AlAsO4 (P2/c) was studied in Boltzmann equation in r2SCAN, where its share of the lattice thermal conductivity that is tunnelling between modes at 300 K by the Boltzmann equation in r2SCAN equals 1.00 %, its ratio of the best direction's lattice thermal conductivity to the worst's at 300 K by the Boltzmann equation in r2SCAN equals 1.41, its lattice thermal conductivity in its worst direction at 300 K by the Boltzmann equation in r2SCAN equals 22.13 W/(m K), its mean width of the phonons, as a share of their frequency, at 300 K by the Boltzmann equation in r2SCAN equals 0.70 %, its mean lattice thermal conductivity at 300 K by the Boltzmann equation in r2SCAN equals 26.15 W/(m K) and its mean lattice thermal conductivity in r2SCAN at 300 K in grains of 20 nm equals 8.4 W/(m K).
Within Boltzmann equation in r2SCAN, δ-Lu₆UO₁₂ is found to have a share of the lattice thermal conductivity that is tunnelling between modes at 300 K by the Boltzmann equation in r2SCAN of 8.42 %, a ratio of the best direction's lattice thermal conductivity to the worst's at 300 K by the Boltzmann equation in r2SCAN of 1.33, a lattice thermal conductivity in its worst direction at 300 K by the Boltzmann equation in r2SCAN of 4.74 W/(m K), a mean width of the phonons, as a share of their frequency, at 300 K by the Boltzmann equation in r2SCAN of 2.11 %, a mean lattice thermal conductivity at 300 K by the Boltzmann equation in r2SCAN of 5.25 W/(m K) and a mean lattice thermal conductivity in r2SCAN at 300 K in grains of 20 nm of 2.03 W/(m K).
Within Boltzmann equation in r2SCAN+rVV10, Al₂BiAs (P4̄m2) is found to have a share of the lattice thermal conductivity that is tunnelling between modes at 300 K by the Boltzmann equation in r2SCAN of 0.00 %, a ratio of the best direction's lattice thermal conductivity to the worst's at 300 K by the Boltzmann equation in r2SCAN of 1.43, a lattice thermal conductivity in its worst direction at 300 K by the Boltzmann equation in r2SCAN of 20.91 W/(m K), a mean width of the phonons, as a share of their frequency, at 300 K by the Boltzmann equation in r2SCAN of 0.30 % and a mean lattice thermal conductivity in r2SCAN with dispersion forces at 300 K of 26.9 W/(m K).
Within Boltzmann equation in r2SCAN+rVV10, LiGaO2 (Pna21) is found to have a share of the lattice thermal conductivity that is tunnelling between modes at 300 K by the Boltzmann equation in r2SCAN of 0.87 %, a ratio of the best direction's lattice thermal conductivity to the worst's at 300 K by the Boltzmann equation in r2SCAN of 1.19, a lattice thermal conductivity in its worst direction at 300 K by the Boltzmann equation in r2SCAN of 21.06 W/(m K), a mean width of the phonons, as a share of their frequency, at 300 K by the Boltzmann equation in r2SCAN of 0.84 % and a mean lattice thermal conductivity at 300 K by the Boltzmann equation in r2SCAN of 23.12 W/(m K). In the lab, it shows a thermal conductivity of 17 W/(m K) (single crystal, 295 K, 3-omega).
Within Boltzmann equation in r2SCAN+rVV10, ZrSn₂Se₄ (C2/m) is found to have a share of the lattice thermal conductivity that is tunnelling between modes at 300 K by the Boltzmann equation in r2SCAN of 5.82 %, a ratio of the best direction's lattice thermal conductivity to the worst's at 300 K by the Boltzmann equation in r2SCAN of 5.13, a lattice thermal conductivity in its worst direction at 300 K by the Boltzmann equation in r2SCAN of 0.67 W/(m K), a mean width of the phonons, as a share of their frequency, at 300 K by the Boltzmann equation in r2SCAN of 2.80 % and a mean lattice thermal conductivity at 300 K by the Boltzmann equation in r2SCAN of 1.67 W/(m K).
Within Boltzmann equation in r2SCAN, Mg₅Se₄S (Immm) is found to have a share of the lattice thermal conductivity that is tunnelling between modes at 300 K by the Boltzmann equation in r2SCAN of 6.35 %, a ratio of the best direction's lattice thermal conductivity to the worst's at 300 K by the Boltzmann equation in r2SCAN of 1.23, a lattice thermal conductivity in its worst direction at 300 K by the Boltzmann equation in r2SCAN of 5.13 W/(m K), a mean width of the phonons, as a share of their frequency, at 300 K by the Boltzmann equation in r2SCAN of 3.23 % and a mean lattice thermal conductivity at 300 K by the Boltzmann equation in r2SCAN of 5.69 W/(m K).
NdClF₂ (R3̄m) was studied in Boltzmann equation in r2SCAN+rVV10, where its share of the lattice thermal conductivity that is tunnelling between modes at 300 K by the Boltzmann equation in r2SCAN equals 15.37 %, its ratio of the best direction's lattice thermal conductivity to the worst's at 300 K by the Boltzmann equation in r2SCAN equals 2.43, its lattice thermal conductivity in r2SCAN with dispersion forces at 300 K in the worst direction equals 1.13 W/(m K), its mean width of the phonons, as a share of their frequency, in r2SCAN with dispersion forces at 300 K equals 7.4 % and its mean lattice thermal conductivity at 300 K by the Boltzmann equation in r2SCAN equals 2.20 W/(m K).
Within Boltzmann equation in r2SCAN+rVV10, AgCuAl2Te2Se2 (C2) is found to have a share of the lattice thermal conductivity that is tunnelling between modes at 300 K by the Boltzmann equation in r2SCAN of 5.23 %, a ratio of the lattice thermal conductivity in r2SCAN with dispersion forces at 300 K in the best direction to that in the worst of 1.44, a lattice thermal conductivity in r2SCAN with dispersion forces at 300 K in the worst direction of 1.52 W/(m K), a mean width of the phonons, as a share of their frequency, in r2SCAN with dispersion forces at 300 K of 2.8 % and a mean lattice thermal conductivity at 300 K by the Boltzmann equation in r2SCAN of 1.83 W/(m K).
Ag₂BeSnTe₄ (I4̄2m) was studied in Boltzmann equation in r2SCAN+rVV10, where its share of the lattice thermal conductivity that is tunnelling between modes at 300 K by the Boltzmann equation in r2SCAN equals 4.18 % and its mean width of the phonons, as a share of their frequency, in r2SCAN with dispersion forces at 300 K equals 2.8 %.
Pb₂PtO₄ (Pbam) was studied in Boltzmann equation in r2SCAN, where its share of the lattice thermal conductivity that is tunnelling between modes at 300 K by the Boltzmann equation in r2SCAN equals 8.94 %, its mean width of the phonons, as a share of their frequency, at 300 K by the Boltzmann equation in r2SCAN equals 2.61 % and its mean lattice thermal conductivity in r2SCAN at 300 K equals 2.45 W/(m K).